Computed values

NbAg6F12 (R-3, rhombohedral)
functional: r²SCAN
relative change in magnetic moment per unit volumetric strain, (dM/M)/(dV/V): 0.00
K: 44.5 GPa

Ir2MnY2 (Immm, orthorhombic)
functional: r²SCAN
Mn spin moment magnitude (with SOC): 3.86 μB

CeLa3Tl4Se8 (R-3m, rhombohedral)
functional: r2SCAN+rVV10
electron effective mass for density of states calculations: 7.1 m0
electron effective density of states (Nc) at room temperature: 4.7e+20 cm^-3
splitting between the lowest CB and the next like-spin CB: 0.00 eV
separation between the spin-up and spin-down conduction band minima: 0.32 eV
effective hole mass for density of states calculations: 16 m0
effective DOS Nv (T = 300 K): 1.7e+21 cm^-3

Eu2UF8 (I4/mmm)
functional: r2SCAN+U
average volume per atom: 17 Å3/atom

VPbCsS4 (P2_1/m, monoclinic)
functional: r2SCAN+rVV10
avg. Bader charge (Cs): 0.84 e
avg. Bader charge (Pb): 1.16 e
avg. Bader charge (V): 1.60 e
avg. Bader charge (S): -0.90 e

NdClF2 (Cmcm, orthorhombic)
functional: r²SCAN
E_form: -3.9 eV per atom

R-3m KYS2(10-14) on F-43m ZnTe(110)
functional: r2SCAN+rVV10
W_sep: 0.390 J m-2
minimum atom–atom distance between film and substrate: 2.38 angstrom
interface dipole: -1.18 eV

La2NiPdC (P4/mmm)
functional: r²SCAN
interband contribution to ε2 at 0.5 eV: 33
interband contribution to ε2 at 0.75 eV: 21
interband contribution to ε2 at 1 eV: 17
interband contribution to ε2 at 1.25 eV: 17
interband contribution to ε2 at 1.5 eV: 19
interband contribution to ε2 at 2 eV: 19

NaBa2RuO6 (Fm-3m), (110) surface, 11.6 Å film
functional: PBEsol
net magnetization: 0.1 μB/atom

Pd6Ca2GeB (R-3m, rhombohedral)
functional: r²SCAN
CIELAB lightness L*: 80
a* coordinate in CIELAB color space: -5
b*: 5
CIELAB chroma: 7

Ca2Ti3O8 (C2/m), interstitial O
functional: r2SCAN with HSE06 band edges
remark: further charges may be stable
ZPL energy for electron capture by the -1 charge state: 2.34 eV
Franck-Condon shift dFC for capture of an electron by a center of charge -1: 1.47 eV
average vibrational quantum for electron capture by a centre of charge -1: 68 meV
lower bound on the HR factor for electron capture at charge -1: 21.5
classical barrier for nonradiative electron capture in the -1 charge state: 0.13 eV
free-to-bound emission peak (radiative electron capture, initial q = -1): 0.87 eV

CdBeSe2 (Pna21)
functional: r²SCAN
n(Cd 4d) per atom summed over filled states: 10
centroid of the occupied Cd 4d PDOS (E_VBM = 0): -7.90 eV
n(Se 4p) per atom summed over filled states: 4.8
centroid of the occupied Se 4p PDOS (E_VBM = 0): -2.28 eV

Cr3Pb2As2O2 (I-4m2, tetragonal), -3% biaxial strain in the (001) plane
functional: HSE06
remark: doubtful: it relaxed to a cell whose proportions differ from the given one's by over 8%
net magnetization: 0.4 μB/atom

Fm-3m Pb(100) on P21/c As2S3(010)
functional: r2SCAN+rVV10
minimum atom–atom distance between film and substrate: 3.18 angstrom
interface dipole: -0.517 eV

Al2Ru (I4/mmm, tetragonal)
functional: HSE06
average volume per atom: 14 Å3/atom

C18H10Cl2O2S2 (P-1, triclinic), at 0.5 GPa
functional: rVV10
average volume per atom: 11 Å3/atom
expt.: C18H10Cl2O2S2 (P-1) at ambient pressure: volume 11.20 Å³/atom (130 K, diffraction)